First-principles data

When rhombohedral ScRu2Pd2Al3 in R3m is calculated with DFT-r2SCAN, the G-modulus is 82 GPa and the Young's modulus (Y) is 213 GPa.
We ran HSE (33% exact exchange) defect energies in mass action on SnSe, doped with 10^20.1 cm⁻³ Na, grown at 500 °C with anion share 1 and found that its log10 of the free hole concentration p in cm⁻³ is 20.10 and its chemical-potential supersaturation is 0.176 eV.
When zinc-blende BeSe in F-43m is calculated with DFT-PBEsol, the density is 4.345 g/cm³, the mean nearest-neighbour distance is 2.219 Å, the unit-cell parameter a is 5.124 Å and the ⟨d⟩ from the Se site to its 4 NNs is 2.219 Å. In experiments on it, the density is 4.315 g/cm³ (sphalerite) and a = 5.14 Å (cF8).
When GaIn2P3 in P3m1 is calculated with HSE03, the calculated energy gap is 1.26 eV.
We ran MEAM (force field) on B2 PdCu (+2% uniaxial strain along [110], other dimensions held) and found that its lowest q = 0 optical phonon frequency ν_opt (minus sign if imaginary) is 156.7 cm-1.
We ran r²SCAN+rVV10 on rhombohedral La2WMoN6 in R3 and found that its density is 8.25 g/cm³, its formation energy with respect to competing phases is 3 meV atom⁻¹ and its atomisation energy per atom is 6.39 eV atom⁻¹.
When marcasite FeS2 in Pnnm (at 15 GPa) is calculated with DFT-PBEsol, the orientationally averaged effective hole mass (harmonic average) is 0.610 m0.
We ran MACE-MPA-0 (machine-learned potential) on tetragonal MgCuO2 in P-4m2 and found that its second-order elastic constant C44 is 38.22 GPa, its Poisson's ratio (Hill) is 0.366, its longitudinal acoustic velocity (polycrystalline average) is 6.039 km/s, its polycrystalline transverse sound velocity is 2.772 km/s and its Debye temperature (elastic) is 420.4 K.
When Cs3Sn3Bi in R3m is calculated with r²SCAN+rVV10, the E_form is -0.38 eV atom⁻¹.
When cubic RuPd3Al4 in Im-3m is calculated with DFT-r2SCAN, the density is 7.90 g/cm³, the formation energy with respect to competing phases is 40 meV atom⁻¹, the atomisation energy per atom is 4.99 eV atom⁻¹ and the electronic density of states at the Fermi level N(EF) is 0.41 per eV per atom.
We ran DFT-PBEsol on ZnAl2O4 spinel in Fd-3m (+1.6% uniaxial strain along [001]) and found that its V/N is 9.5 Å3/atom. In the lab, unstrained ZnAl2O4 (Fd-3m) shows a volume of 9.44 Å³/atom (diffraction).
We ran DFT-r2SCAN on orthorhombic MgSnP2 in Pna21 and found that its total magnetic moment per atom is 0.00 μ_B/atom.
When rhombohedral ScAlSe3 in R3m is calculated with r²SCAN+rVV10, the lowest optic-mode frequency ω_opt,min is 50 cm-1, the highest zone-centre phonon wavenumber with the longitudinal-optical (LO) correction is 460 cm-1, the combined spectral width of the hyperbolic regions is 97 cm-1 and the frequency of the softest polar mode is 122 cm-1.
When monoclinic HfSiC2 in Cm (+1.2% shear strain between [001] and [010]) is calculated with DFT-PBE, the orientationally averaged effective hole mass (harmonic average) is 1.088 m0.
We ran DFT-r2SCAN on tetragonal LaMnSbO in P4/nmm and found that its E_form is -2.02 eV atom⁻¹.
When rhombohedral ScRh in R-3m is calculated with PET-OMAD-S (machine-learned potential), the Voigt–Reuss–Hill shear modulus is 50.32 GPa, the polycrystalline Young's modulus (Hill) is 134.8 GPa, the second-order elastic constant C11 is 193.7 GPa, the second-order elastic constant C12 is 112.1 GPa, the second-order elastic constant C44 is 57.92 GPa and the Poisson's ratio (Hill) is 0.339.
When tetragonal Li2PdI6 in I4/mmm is calculated with HSE03, the calculated energy gap is 0.48 eV.
When In2GaN3 in P-3m1 (+1% biaxial strain in the (0001) plane) is calculated with MACE-MPA-0 (machine-learned potential), the lowest q = 0 optical phonon frequency ν_opt (minus sign if imaginary) is 55.19 cm-1.
When hexagonal close-packed Li is calculated with PET-OMAD-S (machine-learned potential), the bulk elastic modulus is 13 GPa. As measured, Li (phase not stated) has a bulk modulus of 11.6 GPa (measurement temperature between 1 and 300 K).
When tetragonal Zr2Al in I4/mmm is calculated with DFT-PBEsol, the E_form is -0.29 eV atom⁻¹.
When Li2TlLuO4 in Pmc21 is calculated with DFT-r2SCAN (remark: without LO-TO splitting), the highest optical phonon frequency at Γ is 649 cm-1.
We ran DFT-HSE06 on orthorhombic ErTeI in Pmmn (remark: 4f levels left out) and found that its calculated Eg^dir is 1.90 eV.
When Cs2Au in Fm-3m is calculated with DFT-r2SCAN, the maximum magnetic moment on an individual atom is 0.06 Bohr magnetons, the saturation magnetisation μ_0M_s is 0.05 T, the modulus of the electron spin polarization P(EF) is 21 % and the energy gain of the FM state over the most stable alternative spin configuration is 26 meV per magnetic atom.
When rhombohedral BeB2 in R3m is calculated with DFT-PBE, the V/N is 7.6 Å3/atom.